Calculations on trigonal Sn3SSe5 [P3m1] with HSE06@PBE yield a calculated band gap of 1.1 eV. In the lab, Sn3SSe5 (alloy, P-3m1) shows an optical gap of 1.41 eV (300 K, piezoreflectance).
Calculations on RbAs [P21/c] with hybrid DFT (HSE06) yield a calculated band gap of 1.3 eV.
Calculations on cubic ordered Ta0.75Nb0.25C [Pm-3m] with DFT (PBE) yield a formation energy of -0.7 eV/atom.
With DFT (r2SCAN), we obtain for tetragonal lead(II) oxide [P4/nmm] a volume of 21 Å³/atom. In experiments on it, the volume is 19.88 Å³/atom (300 K, diffraction).
Calculations on orthorhombic Ca2MgP2 [Pnma] (gap: HSE06, wavelength: 589, thickness: 500) with r²SCAN with independent particles and HSE06's gap, where absorption reaches 1 per μm yield a photon energy at which absorption reaches 1 per μm of 2.38 eV.
Calculations on tetragonal LaLuZn2 [P4/mmm] with DFT (r2SCAN) yield a volume of 23 Å³/atom.
Calculations on monoclinic La2YNb3O12 [C2/c] with DFT (r2SCAN) yield a density of 5.76 g/cm³, an energy above competing phases of 10 meV/atom and a cohesive energy of 7.06 eV/atom.
Calculations on hexagonal cadmium selenide ((0001) plane strained biaxially by -3%) with r²SCAN+rVV10 yield a calculated smallest direct gap of 0.993 eV. When unstrained CdSe (α, P63mc) is measured, the band gap is 1.74 eV (298 K).
Calculations on trigonal SrGaSiH [P3m1] ((0001) plane strained biaxially by +2%) with DFT (PBE) yield a hole mass (harmonic mean over directions) of 0.516 m_e, an energy relative to the unstrained cell of 6.670 meV/atom and a mean in-plane stress, positive in tension of 2.905 GPa.
Calculations on cubic NaLi2Ir [Fm-3m] with DFT-LDA yield a density of 6.68 g/cm³ and a states at Fermi level of 0.21 per eV per atom.
With DD-r²SCANH with spin-orbit coupling, we obtain for cubic Pb2La2O7 [Fd-3m] a calculated band gap of 2.7 eV.
With DFT (r2SCAN), we obtain for D022 VAl3 [I4/mmm] (+3% uniaxial strain along [110]) a lattice constant a of 3.798 Å, a lattice constant c of 8.197 Å, a density of 3.706 g/cm³, a mean distance to the nearest neighbour of 2.644 Å, a shortest distance from V to its first shell of neighbours of 2.644 Å and a longest distance from V to its first shell of neighbours of 2.794 Å. In experiments on unstrained VAl3 (D0_22, I4/mmm), a = 3.78, c = 8.33 Å.
Calculations on hexagonal Au2InSn [P-6m2] with DFT-LDA yield a volume of 22 Å³/atom.
With DFT (r2SCAN), we obtain for Ba2MgMoO6 [Fm-3m] a least direct gap in r2SCAN, from whose bands the model starts of 2.65 eV. In experiments on Ba2MgMoO6 (Fm-3m), the band gap is 2.7 eV (powder, diffuse reflectance).
Calculations on tetragonal Zr2VCN2 [I4mm] with PET-OMAD-S (machine-learned potential) yield an elastic constant C44 of 105.5 GPa, a Poisson's ratio (Hill average) of 0.254, a longitudinal speed of sound in a polycrystal of 7.896 km/s, a transverse speed of sound in a polycrystal of 4.535 km/s and an elastic Debye temperature of 672.5 K.
With DFT (r2SCAN), we obtain for monoclinic BaAg2CuSe3 [P2_1/m] a magnetic moment of 0.0 μB/atom.
With PET-MAD, in a cluster expansion on structures that the potential relaxed and DFT didn't, we obtain for CsCl-type ScIr (pair: Ir Sc) (remark: or higher) a disordering temperature by a learned potential's cluster expansion of 4000 K and a temperature of full disorder by a learned potential's cluster expansion of 4000 K.
With r²SCAN, Reuss's bound at 300 K, we obtain for TmPt2B [P6222] a Reuss bulk modulus at 300 K by r2SCAN of 173.1 GPa.
Calculations on trigonal KFe4O7 [P312] (element: K) with r²SCAN+U yield a mean binding energy of K in the voids of 3.25 eV per atom, a mean voltage on filling with K of 3.25 V, a swelling on filling with K of 2.5 %, an energy above rivals once filled with K of -8 meV per atom and a size of the change of volume for each K atom added of 3.9 Å³.
Calculations on monoclinic ScInGa2B4N8 [C2] with DFT (PBE) (remark: doubtful) yield a hole mass (harmonic mean over directions) of 1.382 m_e.
With r²SCAN+U+rVV10, we obtain for tetragonal Cs2CrCl6 [I4/mmm] a formation energy of -1.7 eV/atom.
With PET-OMAD-S (machine-learned potential), we obtain for La2PSe [P4/mmm] a bulk modulus of 68 GPa.
With DFT (PBEsol), we obtain for cubic AgCuIn [F-43m] a bulk modulus of 87 GPa.
With PET-MAD-S 1.6 (machine-learned potential), we obtain for trigonal ordered Sc0.5In0.5N [P3m1] (remark: without LO-TO splitting) a highest zone-center phonon of 556 cm-1.